Computed values

Calculations on K₂CrCl₄ (space group P4/mmm) (u: 6.4, double counting: following, kelvin: 600) with PBEsol+DMFT at 600 K with U = 6.4 eV, paramagnetic yield a DMFT bandgap E_g in the PM phase of 2.9 eV, a largest PM-state long-lived site magnetic moment along one axis calculated with DMFT of 4.0 μ_B and a largest DMFT instantaneous on-site magnetic moment (z component) of 4.04 μ_B. Calculations on Na2Fe5O8 (space group P1) with r²SCAN yield a ρ_calc of 3.73 g/cm3, an E_compound − E_competing phases of 80 meV atom⁻¹ and a cohesive energy of 4.86 eV per atom. With evGW0, we obtain for K₂P₃ (space group Fddd) a theoretical E_gap of 2.51 eV. Calculations on fluorite-type LaH₂ (+3% biaxial strain in the (001) plane, other dimensions held) with GGA-PBEsol yield a basal-plane resistivity scaling figure of merit (ρ_0λ) of 17.90 10⁻¹⁶ Ω m², a c-axis resistivity scaling figure of merit (ρ_0λ) of 16.93 10⁻¹⁶ Ω m², a strain energy per atom of 11.32 meV atom⁻¹ and a ⟨σ_∥⟩ (tension positive) of 3.933 GPa. As measured, MgSe (zinc blende, F-43m) at ambient pressure has a band gap of 4.05 eV (300 K). Calculations on rock-salt MgSe (space group Fm3̄m) (at 1.5 GPa) with GW (G0W0@LDA) yield a theoretical E_gap of 2.77 eV. With r2SCAN+rVV10, we obtain for TlCrSnS4 (space group P2/m) a maximum local magnetic moment of 2.75 μ_B, a net magnetization of 0.00 T and an energy advantage of parallel spin alignment over the best alternative arrangement of -20 meV per magnetic atom. Calculations on NaSiBS4 (space group I-4) with r²SCAN yield an E_form of -0.82 eV per atom. Experiment gives K4Ge(P2S6)2 (monoclinic) a density of 2.251 g/cm³ (single crystal, calculated from X-ray cell). With r2SCAN+rVV10, we obtain for K₄Ge(P₂S₆)₂ (space group C2/c) a ρ_calc of 2.30 g/cm3, an E_compound − E_competing phases of -17 meV atom⁻¹ and a cohesive energy of 3.60 eV per atom. Calculations on NH₄VHCl₂ (space group P2₁/m) with r2SCAN+rVV10 yield a maximum local magnetic moment of 1.81 μ_B, a net magnetization of 0.00 T and an energy advantage of parallel spin alignment over the best alternative arrangement of -265.1 meV per magnetic atom. With r²SCAN, we obtain for LiVB₄ (space group P6/mmm) a ρ_calc of 3.31 g/cm3, a cohesive energy of 5.67 eV per atom and a DOS at the Fermi level of 0.14 per eV per atom. Calculations on Ta₆SnSb (space group Pm3̄) with GGA-PBEsol yield a DOS near E_F (about ±0.4 eV) of 0.848 states/eV per atom and a max. Γ phonon freq. (computed cell) of 194.1 cm^-1. Calculations on CaPt₂Al₂ (space group P4/nmm) with r2SCAN+rVV10, from the optical spectrum yield a Drude plasma energy ħω_p of 4.15 eV. When Ir (Fm-3m) is measured, the product of resistivity and mean free path is 3.8 10⁻¹⁶ Ω m² (film, 295 K, by Fuchs' model, Fuchs-Sondheimer fit of resistivity against thickness). Calculations on fcc Ir (space group Fm-3m) with GGA-PBEsol yield a DOS near E_F (about ±0.2 eV) of 0.895 states/eV per atom, an average band velocity magnitude at E_F of 8.023 10⁵ m/s, a ħω_p (directional average) of 10.74 eV and a (ρλ)_avg over directions of 3.673 10⁻¹⁶ Ω m². Calculations on LaAuO₂ (space group R3̄m) with r²SCAN yield an E_form of -2.37 eV per atom. Calculations on Y8Co2Zn7 (space group P2/m) with r²SCAN yield a volume per atom of 21.7 Å3/atom. With r²SCAN, we obtain for MnVN₂ (space group P4/mmm) a maximum local magnetic moment of 3.26 μ_B, a net magnetization of 0.00 T, an absolute DOS spin polarization at E_F of 0.0 % and an energy advantage of parallel spin alignment over the best alternative arrangement of -108 meV per magnetic atom. With r2SCAN+rVV10, we obtain for Hg₃I (space group I4/mmm) a solar absorptance α_s (flat surface) of 62 %, a plasmonic figure of merit −ε′/ε″ at 633 nm of 0.00, a power reflection coefficient at 633 nm of 44 %, a daylight transmittance at a film thickness of 10 nm of 28 %, a difference in %R between polarizations (λ = 633 nm) of 0 points and a ratio of the two largest principal plasma energies (smaller/larger) of 1. Calculations on Ir₃Sn₃Si₄ (space group Im3̄m) with GGA-PBE yield a ρ_calc of 9.84 g/cm3, a cohesive energy of 5.31 eV per atom and a DOS at the Fermi level of 0.26 per eV per atom. With r2SCAN+rVV10, we obtain for Na2Nb4O7(SeO3)4 (space group P-1) a net spin moment of 0.00 Bohr magnetons per atom. Calculations on Li₂TiSnS₄ (space group Cm) with r²SCAN yield a volume per atom of 22.6 Å3/atom. Calculations on a phosphorus atom occupying a sulfur lattice site (P_S) (next to 1 Sn and 2 Zr) in a sheet of ZrSn₂S₆ (8.33% P) with LDA yield a cell spin magnetic moment of 1 μ_B and a maximum local spin moment of 0.256 μ_B. Experimentally, Cd(OH)2 (hexagonal, P-3m1) has a density of 4.79 g/cm³. With r2SCAN+D4, we obtain for Cd(OH)₂ (space group Imm2) a ρ_calc of 4.84 g/cm3 and an E_compound − E_competing phases of 77 meV atom⁻¹. Calculations on GaSbTe₃ (space group R3m) with PBE+D3 yield an E_form of -0.14 eV per atom. Calculations on MgAl₂GeO₆ (space group R3) with r²SCAN yield an E_compound − E_competing phases of 29 meV atom⁻¹.